DFT results

anduoite (ruthenium diarsenide), +1% biaxial strain in the (001) plane by DFT-PBEsol -> mean atomic volume 16.8 A^3/atom; vs experiment: unstrained RuAs2 (Pnnm): volume 16.61 Å³/atom (diffraction)
MgZnSe2 [P3m1] by DFT (LDA) -> mean atomic volume 23.4 A^3/atom
tetragonal Pb$_2$RbBr$_5$ [I4/mcm, No. 140] by DFT-r2SCAN -> mean atomic volume 33.4 A^3/atom; vs experiment: volume 32.05 Å³/atom (diffraction)
KH2ClF6 [P-1] by DFT-HSE06 -> mean atomic volume 15.4 A^3/atom
cubic NiHfGe [F$\bar{4}$3m, No. 216] by DFT-PBE -> mean atomic volume 16.8 A^3/atom
orthorhombic ScGdS$_3$ [Pnma, No. 62] by r2SCAN+rVV10 -> mean atomic volume 21.3 A^3/atom; vs experiment: volume 21.24 Å³/atom (diffraction)
monoclinic VNa$_2$KO$_4$ [P2$_1$/m, No. 11] by DFT-r2SCAN -> mean atomic volume 15.2 A^3/atom
rhombohedral Zn$_2$CaLi$_2$As$_2$ [R$\bar{3}$m, No. 166] by DFT-r2SCAN -> mean atomic volume 17.6 A^3/atom